First-principles data

## KSnBi (P63mc, #186)
PBEsol results
298.15 K entropy: 152.04 J/(mol K)

## CuPt-ordered InGaP2 (R3m)
PBEsol results
298.15 K entropy: 117.04 J/(mol K)

## hcp Li (P63/mmc)
PBEsol results
298.15 K entropy: 26.85 J/(mol K)
observed: Li (Im-3m): standard entropy = 29.1 J/(mol K) (298.15 K, evaluated compilation)

## AgAl (P-3m1, #164)
PET-OMAD-S (machine-learned potential) results
298.15 K entropy: 71.46 J/(mol K)

## BaO (P63/mmc, #194)
PBEsol results
298.15 K entropy: 69.40 J/(mol K)
observed: BaO (Fm-3m): standard entropy = 70.2 J/(mol K) (298 K)

## ScInAlN3 (P3m1, #156)
PET-OMAD-S (machine-learned potential) results
298.15 K entropy: 104.16 J/(mol K)

## zircon-type LuPO4 (I41/amd)
PBEsol results
298.15 K entropy: 99.42 J/(mol K)
observed: standard entropy = 99.72 J/(mol K) (298.15 K, adiabatic calorimetry)

## delafossite CuGaO2 (R-3m), at 15 GPa
PBEsol results
298.15 K entropy: 76.88 J/(mol K)
observed: CuGaO2 (R-3m) at ambient pressure: standard entropy = 83.3 J/(mol K) (298 K)

## AlB2-type YB2 (P6/mmm)
PBEsol results
298.15 K entropy: 46.20 J/(mol K)

## GaAlBP3 (P3m1, #156)
PBEsol results
298.15 K entropy: 121.20 J/(mol K)

## alpha-alane (AlH3)
PBEsol results
298.15 K entropy: 31.020 J/(mol K)
observed: standard entropy = 30.62 J/(mol K) (298.15 K, low-temperature calorimetry)

## Sr2Bi (I4/mmm)
PBEsol results
298.15 K entropy: 151.95 J/(mol K)

## KYS2 (R-3m, #166)
PET-OMAD-S (machine-learned potential) results
298.15 K entropy: 128.52 J/(mol K)

## ordered Sc0.5Al0.5N (R3m, #160)
PET-OMAD-S (machine-learned potential) results
298.15 K entropy: 27.08 J/(mol K)

## Ga4As3Sb (P3m1)
PET-OMAD-S (machine-learned potential) results
298.15 K entropy: 284.40 J/(mol K)

## BePd2 (I4/mmm, #139)
PBEsol results
298.15 K entropy: 83.31 J/(mol K)

## In2AlAs3 (P3m1, #156)
PET-OMAD-S (machine-learned potential) results
298.15 K entropy: 215.58 J/(mol K)

## 4H-Ag (P63/mmc), started as P63/mmc
PBEsol results
298.15 K entropy: 41.65 J/(mol K)
observed: Ag (native silver, Fm-3m): standard entropy = 42.55 J/(mol K) (298 K)

## SrZn5 (P6/mmm, #191)
PBEsol results
298.15 K entropy: 240.42 J/(mol K)

## HfSiC2 (P3m1, #156)
PBEsol results
298.15 K entropy: 68.48 J/(mol K)

## TiSi3C4 (P3m1, #156)
PET-OMAD-S (machine-learned potential) results
298.15 K entropy: 86.00 J/(mol K)

## AgCuAl (P3m1, #156)
PET-OMAD-S (machine-learned potential) results
298.15 K entropy: 99.06 J/(mol K)

## ordered Mg0.5Cd0.5Se (R-3m, #166)
PET-OMAD-S (machine-learned potential) results
298.15 K entropy: 80.16 J/(mol K)

## matlockite-type BaFCl (P4/nmm, #129), at 1.5 GPa
PBEsol results
298.15 K entropy: 103.26 J/(mol K)

## CaMg2As2 (P-3m1, #164)
PBEsol results
298.15 K entropy: 153.95 J/(mol K)

## NaYS2 (R-3m, #166)
LDA results
298.15 K entropy: 118.04 J/(mol K)

## ordered ZnS0.5Se0.5 (P3m1, #156)
PBEsol results
298.15 K entropy: 66.06 J/(mol K)

## TaNbC2 (R-3m)
PBEsol results
298.15 K entropy: 76.44 J/(mol K)

## CaZn2As2 (P-3m1, #164)
PBEsol results
298.15 K entropy: 177.75 J/(mol K)

## CuAl3 (I4/mmm)
PET-OMAD-S (machine-learned potential) results
298.15 K entropy: 128.56 J/(mol K)

## delafossite CuAlO2 (R-3m, #166)
PET-OMAD-S (machine-learned potential) results
298.15 K entropy: 67.36 J/(mol K)
observed: standard entropy = 16 cal/(mol K) (298 K)

## TaVN2 (P-6m2, #187)
PBEsol results
298.15 K entropy: 56.76 J/(mol K)